{"compound": "cubic Cu4ZrMg", "space_group": "F-43m", "method": "AM05", "density of states within about 0.2 eV of the Fermi energy [states/eV per atom]": 0.440}
{"compound": "monoclinic Ti4SiSn", "space_group": "C2/m", "method": "r²SCAN-L", "density of states within about 0.2 eV of the Fermi energy [states/eV per atom]": 0.799}
{"compound": "CrMoW", "system": "film, in (100) orientation,, film thickness ~9 Å, plane indexed on the ordered lattice", "method": "DFT (PBEsol)", "density of states within about 0.2 eV of the Fermi energy [states/eV per atom]": 0.954}
{"compound": "hexagonal NiVC", "space_group": "P-62m", "method": "r2SCAN meta-GGA", "density of states within about 0.2 eV of the Fermi energy [states/eV per atom]": 0.547, "spin polarisation in the vicinity of the Fermi level [%]": 33.71, "largest atomic spin magnetic moment [μ_B]": 0.438}
{"compound": "monoclinic IrHfSr2O6", "space_group": "C2/m", "system": "under 10 GPa pressure", "method": "vdW-DF-cx", "density of states within about 0.2 eV of the Fermi energy [states/eV per atom]": 0.530, "spin polarisation in the vicinity of the Fermi level [%]": -14.43, "largest atomic spin magnetic moment [μ_B]": 0.247}
{"compound": "tetragonal GaCu4Y5", "space_group": "P4/mmm", "system": "under 4 GPa pressure", "method": "r2SCAN meta-GGA", "density of states within about 0.2 eV of the Fermi energy [states/eV per atom]": 0.546}
{"compound": "trigonal CuV2", "space_group": "P-3m1", "method": "DFT (PBEsol)", "density of states within about 0.2 eV of the Fermi energy [states/eV per atom]": 1.240}
{"compound": "Nb2Pt3", "space_group": "I4/mmm", "method": "AM05", "density of states within about 0.2 eV of the Fermi energy [states/eV per atom]": 0.979}
{"compound": "TaTiRh2", "space_group": "P4/mmm", "method": "DFT-LDA", "density of states within about 0.2 eV of the Fermi energy [states/eV per atom]": 1.072, "average band velocity magnitude at EF [10⁵ m/s]": 4.311}
{"compound": "hexagonal Ga5PtSc3", "space_group": "P-62m", "system": "(10-10)-oriented surface, film thickness 22.9 Å", "method": "DFT (PBEsol)", "density of states within about 0.2 eV of the Fermi energy [states/eV per atom]": 0.382}
{"compound": "rhombohedral Cr2Ta5", "space_group": "R-3m", "system": "biaxial ε∥ = +1.5%, (0001) plane", "method": "TPSS", "density of states within about 0.2 eV of the Fermi energy [states/eV per atom]": 1.054}
{"compound": "hexagonal IrY", "space_group": "P63/mmc", "method": "LDA+U+SOC", "remark": "doubtful", "density of states within about 0.2 eV of the Fermi energy [states/eV per atom]": 0.776}
{"compound": "SrTaN2", "space_group": "R-3m", "method": "DFT-LDA", "density of states within about 0.2 eV of the Fermi energy [states/eV per atom]": 0.345, "average band velocity magnitude at EF [10⁵ m/s]": 5.760, "Drude plasma energy ħω_p averaged over directions [eV]": 5.252, "ħω_p,ab [eV]": 5.581, "intraband plasma frequency ωp (E ∥ c) [eV]": 4.521, "orientation-averaged ρλ product [10⁻¹⁶ Ω m²]": 11.70}
{"compound": "TiCu2Al", "space_group": "Fm-3m", "system": "+1.5% uniaxial strain along [110]", "method": "vdW-DF2", "density of states within about 0.2 eV of the Fermi energy [states/eV per atom]": 0.488, "average band velocity magnitude at EF [10⁵ m/s]": 4.362, "energy difference ΔE with respect to the unstrained lattice [meV/atom]": 0.983, "longitudinal stress in uniaxial tension (+) or compression (−) [GPa]": 1.690}
{"compound": "tetragonal Al2Zr2Sc4SiC", "space_group": "I4/mmm", "system": "uniaxially strained by -3.6% along [100], zero transverse strain", "method": "MGGAC", "density of states within about 0.2 eV of the Fermi energy [states/eV per atom]": 0.425}
{"compound": "cubic InZnLaSr", "space_group": "F-43m", "system": "lattice fixed to that of CaLaZnIn", "method": "HSE06 hybrid DFT", "density of states within about 0.2 eV of the Fermi energy [states/eV per atom]": 0.477, "average band velocity magnitude at EF [10⁵ m/s]": 4.459}
{"compound": "tetragonal SnCuNi2", "space_group": "I4/mmm", "system": "biaxial ε∥ = +2%, (001) plane", "method": "SCAN+rVV10", "density of states within about 0.2 eV of the Fermi energy [states/eV per atom]": 0.570, "average band velocity magnitude at EF [10⁵ m/s]": 5.256, "energy difference ΔE with respect to the unstrained lattice [meV/atom]": 1.758, "direction-averaged in-plane stress σip (positive for tension) [GPa]": 0.128}
{"compound": "rhombohedral Ga2Ru3Nb3", "space_group": "R3m", "method": "r²SCAN-L", "density of states within about 0.2 eV of the Fermi energy [states/eV per atom]": 0.731}
{"compound": "trigonal SnTa2S4Se2", "space_group": "P3m1", "system": "biaxial ε∥ = +2.4%, (0001) plane", "method": "OFR2", "density of states within about 0.2 eV of the Fermi energy [states/eV per atom]": 0.722}
{"compound": "monoclinic yttrium dicarbide", "space_group": "C2/m", "method": "DFT (PBEsol)", "density of states within about 0.2 eV of the Fermi energy [states/eV per atom]": 0.119, "Voigt–Reuss–Hill shear modulus [GPa]": 53.99, "Young's modulus (Voigt–Reuss–Hill average) [GPa]": 140.7, "Poisson's ratio νH in the Hill approximation": 0.303, "polycrystalline longitudinal sound velocity [km s⁻¹]": 6.268, "vt (polycrystal) [km s⁻¹]": 3.332}
{"compound": "cubic AlInYLa", "space_group": "F-43m", "method": "r2SCAN meta-GGA", "density of states within about 0.2 eV of the Fermi energy [states/eV per atom]": 0.420, "average band velocity magnitude at EF [10⁵ m/s]": 5.322}
{"compound": "fct PtCo", "system": "+2.25% [100]/[001] shear strain", "method": "r2SCAN meta-GGA", "density of states within about 0.2 eV of the Fermi energy [states/eV per atom]": 0.757, "average band velocity magnitude at EF [10⁵ m/s]": 4.503, "spin polarisation in the vicinity of the Fermi level [%]": -60.72, "largest atomic spin magnetic moment [μ_B]": 2.169, "energy difference ΔE with respect to the unstrained lattice [meV/atom]": 2.733, "tangential stress [GPa]": 2.833, "measured": "PtCo (P4/mmm): ordered moment = 1.7 μB (for Co, on a powder)"}
{"compound": "tetragonal Pt3Co", "space_group": "P4/mmm", "system": "(110)-oriented surface, film thickness 3.8 Å", "method": "r2SCAN meta-GGA", "density of states within about 0.2 eV of the Fermi energy [states/eV per atom]": 1.076, "spin polarisation in the vicinity of the Fermi level [%]": -40.82, "largest atomic spin magnetic moment [μ_B]": 2.312}
{"compound": "tetragonal InPd6V", "space_group": "P4/mmm", "system": "under 10 GPa pressure", "method": "r2SCAN meta-GGA", "density of states within about 0.2 eV of the Fermi energy [states/eV per atom]": 0.579, "spin polarisation in the vicinity of the Fermi level [%]": 40.84, "largest atomic spin magnetic moment [μ_B]": 1.360}